Simulation summary

amorphous Zr$_{2}$Al$_{2}$O$_{7}$, La-on-Zr substitution | HSE06 (remark: this method missed its lab check; a learned potential made the glass; only 3 of 6 sites gave a value) | 1σ site-to-site variation in the vertical trap level above E$_{V}$, charge state change 0 to -1 0.21 eV
queitite (Pb$_{4}$Zn$_{2}$Si$_{3}$O$_{11}$(SO$_{4}$)) | r2SCAN | b-axis electron effective mass 0.85 m_e | effective electron mass at 2° to the a* axis 1.6 m_e | electron mass 2° off the c-axis 5.2 m_e
KScTeSe (R3m) | r2SCAN+rVV10 | square root of the c-axis mean-square displacement (MSD) of Se at 298 K 0.099 Å | root-mean-square displacement of selenium perpendicular to the c axis at 298 K 0.096 Å
K$_{2}$CaPu$_{3}$O$_{12}$ (P$\bar{1}$) | r2SCAN+U | average K Bader charge 0.90 e | average Ca Bader charge 1.65 e | average Pu Bader charge 2.76 e | average O Bader charge -0.98 e
Sr2Pd3Sn4 (Fmmm), 119Sn Mössbauer spectrum | r2SCAN | Sn Mössbauer shift δ (w.r.t. CaSnO$_{3}$ or SnO$_{2}$) 2.17 mm/s | Sn quadrupole splitting 1.32 mm/s | EFG tensor eigenvalue V$_{zz}$ for Sn -15.8 ×10²¹ V/m² | η$_{Q}$(Sn) 0.22
Ca$_{8}$Ir$_{2}$Zn (Cm) | r2SCAN | Ca 3d contribution to N(E$_{F}$) in states per eV per Ca atom 0.42 | Ir 5d contribution to N(E$_{F}$) in states per eV per Ir atom 0.18 | Zn 3d contribution to N(E$_{F}$) in states per eV per Zn atom 0.004
barium azide (Ba(N$_{3}$)$_{2}$) (P2$_{1}$/m) | PBE+D3 | formation energy -0.24 eV per atom [experimental value: formation enthalpy = -5.3 kcal/mol]
CdHe$_{2}$SnF$_{6}$ (Fm$\bar{3}$m) | LDA | lowest optical-branch frequency at the BZ center (negative for an imaginary mode) -57.35 cm-1
Ba2In4GaAl3 (P-4m2) | r2SCAN | CIELAB lightness 82 | CIE a* 0.00 | yellowness (b*) -4 | chroma C* 4
CaPdP (I4$_{1}$md) | r2SCAN | absorptive part of the interband relative permittivity at 0.5 eV 34 | absorptive part of the interband relative permittivity at 0.75 eV 8.0 | absorptive part of the interband relative permittivity at 1 eV 8.1 | absorptive part of the interband relative permittivity at 1.25 eV 8.8 | absorptive part of the interband relative permittivity at 1.5 eV 8.1 | absorptive part of the interband relative permittivity at 2 eV 15
La$_{6}$Y$_{5}$Sc (Immm) | r2SCAN | η$_{Q}$(Sc) 0.03
Zr$_{7}$P$_{4}$ (C2/m) | PBEsol | intrinsic resistivity at 300 K 110.0 uOhm cm
Sm$_{3}$Ir$_{2}$Si$_{2}$ (Cmcm) | r2SCAN | average Sm Bader charge 1.44 e | average Ir Bader charge -2.01 e | average Si Bader charge -0.16 e
strontium cyanate (SrC$_{2}$O$_{2}$N$_{2}$) (R3c) | HSE06 | clamped-ion dielectric permittivity ε(∞) 2.93 | refraction index 1.71 | birefringence 0.287 | reflectance R (hν < E$_{g}$) 0.069 | electronic polarizability 8.00 Å³ per formula unit
LiHgO (C2/m) | r2SCAN+rVV10 | effective mass of electrons in the layer plane 0.70 m_e | electron effective mass for density of states calculations 0.53 m_e | effective conduction band density of states (300 K) 9.7e+18 cm^-3 | energy offset of the second conduction band from the first 2.33 eV | hole eff. mass 1.2 m_e | in-plane hole mass 1.7 m_e
RbPbRhF$_{6}$ (F$\bar{4}$3m) | HSE06 | formation energy -2.24 eV per atom
In$_{2}$HfS$_{3}$ (P2$_{1}$/m), conduction electrons | r2SCAN + spin-orbit coupling (remark: The undoped crystal's own electrons and holes change the coefficient by 10 μV/K or more up to 10¹⁹ per cm³ at 300 K, up to 10²⁰ at 600 K and up to 10²⁰ at 900 K, and the second set's often at heavier doping and lower temperature too. Those values hang on the gap, and on giving electrons and holes the same relaxation time. r2SCAN usually makes a gap too narrow. HSE06 gives these bands a gap of 0.11 eV) | 900 K Seebeck coefficient when doped to 1e+18 carriers per cubic centimeter -35 μV K⁻¹ | 900 K Seebeck coefficient when doped to 1e+19 carriers per cubic centimeter -45 μV K⁻¹ | 900 K Seebeck coefficient when doped to 1e+20 carriers per cubic centimeter -120 μV K⁻¹ | 900 K Seebeck coefficient when doped to 1e+21 carriers per cubic centimeter -91 μV K⁻¹
Ag2In2Se3S (C2), (110) surface, ending in S over In, from the bulk band edges | r2SCAN+rVV10 | surface ionization potential (IP) 5.85 eV
HfTiSbP (P-6m2) | r2SCAN | shear modulus 76.8 GPa | modulus of elasticity in tension 191 GPa | Poisson's coefficient ν 0.24 | ρ 8.16 g/cm^3 | bulk modulus (K) 123 GPa | universal elastic anisotropy index 0.63
IrZr on amorphous HfO2 | r2SCAN with HSE06 band edges (remark: a learned potential made the glass; doubtful) | Schottky barrier Φ$_{p}$ 4.06 eV
Cd$_{2}$InSn (P2$_{1}$/m), constrained to the Ag$_{2}$InSn lattice | PBEsol | average nearest-neighbor distance 2.929 Å | mean distance between the cadmium site and the 11 closest atoms 3.042 Å
Tb2CoGeO6 (P21/c), temperature: 300 | Boltzmann equation in r2SCAN+rVV10 | r2SCAN BTE mode-averaged phonon linewidth normalized by frequency at room temperature 2.13 % | Wigner coherence term as a fraction of the total lattice thermal conductivity at room temperature (r2SCAN, Boltzmann transport) 6.47 %
MgFe6Sn6 (P6/mmm) | r2SCAN | bare conduction-electron plasma energy E$_{p}$ 1.96 eV | minimum Drude plasma frequency over polarization directions 1.74 eV | energy of the lowest plasmon mode 15.51 eV | solar absorptivity of the opaque material 44 % | VLT (10 nm film) 19 % | hyperbolic spectral bandwidth Δ(ħω) 0.00 eV
CdGaSbS (R3m) | r2SCAN+rVV10 | V/N 26.8 Å^3/atom
η-diiron carbide | r2SCAN | Fe magnetic moment 1.94 μB | C magnetic moment -0.16 μB
orthorhombic nickel monosilicide, vacancy-mediated Ti diffusion on the Ni sublattice | r2SCAN (remark: The lowest form has the vacancy as far from the guest as the definition allows, so they may repel, and be kept together only by the definition) | migration energy along [0 1 0] 2.15 eV | peak energy of the highest guest-atom jump 0.88 eV | upper bound on the 3D migration barrier 2.68 eV
beta-GeS2 (P21/c) | PBE (remark: it relaxed far from the starting structure) | V/N 32.1 Å^3/atom [experimental value: volume = 25.78 Å³/atom (diffraction)]
Ba$_{3}$PbCl$_{8}$ (I4/mmm) | r2SCAN + spin-orbit coupling | r2SCAN band gap with spin-orbit coupling 4.02 eV
BaVAs$_{2}$O$_{8}$ (P2$_{1}$/c), at a temperature of 600 K | r2SCAN+U | κ$_{L}$ ∥ a (within one 100 nm grain) 0.84 W/(m K) | lattice thermal conductivity κ$_{L}$ of an individual 100 nm crystallite along the b axis 0.90 W/(m K) | intragranular κ$_{lat}$ along the c axis (grain size 100 nm) 0.92 W/(m K)
Mg$_{11}$Cu$_{4}$In$_{9}$ (Cmmm), In 3d core-level photoemission, reference: indium, in space group 139 | r2SCAN | core-level binding energy referenced to the Fermi level 443.79 eV | core-level shift (CLS) -0.11 eV | initial-state core-level shift -0.02 eV | final-state relaxation component of ΔBE -0.08 eV
ErRh3Si2 (P6/mmm) | r2SCAN | Er 5d contribution to N(E$_{F}$) in states per eV per Er atom 0.27 | Rh 4d contribution to N(E$_{F}$) in states per eV per Rh atom 0.20 | Si 3p contribution to N(E$_{F}$) in states per eV per Si atom 0.20
Ta$_{4}$OsBeSi$_{2}$ (I4/mcm) | PBEsol | magnetic moment 0.00 Bohr magnetons per atom